GaNiZr4N2 (space group P-6m2), biaxially strained by -1.5% in the (0001) plane
functional: PBEsol+DMFT
Sommerfeld coefficient γ: 16.808 mJ/(mol K²)

MoZrS2Te2 (space group P3m1)
functional: PBEsol+DMFT
Sommerfeld coefficient γ: 5.928 mJ/(mol K²)

Ni5ZrAs (space group P4/mmm)
functional: PBEsol+DMFT
Sommerfeld coefficient γ: 12.124 mJ/(mol K²)

molybdenum phosphide (MoP) (space group P6_3/mmc)
functional: PBEsol+DMFT
Sommerfeld coefficient γ: 2.306 mJ/(mol K²)
experiment: MoP (P-6m2): Sommerfeld coefficient = 2.38 mJ/(mol K²) (from the heat capacity, on a single crystal)

Zn3NiY (space group P2_1/m)
functional: PBEsol+DMFT
Sommerfeld coefficient γ: 8.010 mJ/(mol K²)

BaPdP (space group P-6m2)
functional: PBEsol+DMFT
Sommerfeld coefficient γ: 2.766 mJ/(mol K²)

(10-10) Ga4NiCo2Ir surface (space group R-3m), 3.6 Å slab
functional: PBEsol+DMFT
Sommerfeld coefficient γ: 66.256 mJ/(mol K²)

Co3CrV4 (space group P4/mmm), biaxially strained by -1% in the (001) plane
functional: PBEsol+DMFT
Sommerfeld coefficient γ: 67.760 mJ/(mol K²)